Measurements on LaFeO3 (Pnma) find a formation enthalpy of -1374 kJ/mol (298 K). We ran r²SCAN on orthorhombic LaFeO3 [Pnma] and found that its heat of formation is -2.79 eV/atom.
When CaCd2Cl6 [P-31m] is calculated with r²SCAN, the heat of formation is -1.82 eV/atom.
When TiCoSi [Pnma] (no spin) is calculated with r²SCAN, the heat of formation is -0.76 eV/atom.
When Ba3Ag3Cd8 [Immm] is calculated with r²SCAN, the heat of formation is -0.28 eV/atom.
As measured, WO2 (P21/c) has a formation enthalpy of -589.5 kJ/mol (298.15 K). We ran HSE06 on orthorhombic WO2 and found that its heat of formation is -1.91 eV/atom.
We ran r²SCAN+rVV10 on NaTlUSe3 [P2_1/m] and found that its heat of formation is -1.25 eV/atom.
We ran r²SCAN on NiGeO4 [Cmmm] and found that its heat of formation is -1.27 eV/atom.
When Mg5Mn3O8 [R-3m] is calculated with r²SCAN+U, the heat of formation is -2.63 eV/atom.
When Na2UO4 (rhomb) is measured, the formation enthalpy is -1889.5 kJ/mol (298 K). We ran r²SCAN+rVV10 on Na2UO4 [P4/mmm] and found that its heat of formation is -2.73 eV/atom.
When Ti4SnSe10 [P-3m1] is calculated with HSE06+D3(BJ) (remark: doubtful: it includes the strain energy of another functional's geometry), the heat of formation is -1.08 eV/atom.
When LiScNiSi [F-43m] is calculated with r²SCAN, the heat of formation is -0.66 eV/atom.
When ZrTiNb4Cd2 [P-4m2] (1 + 1 superlattice) is calculated with SevenNet-l3i5 (machine-learned potential), the heat of formation is 0.07 eV/atom.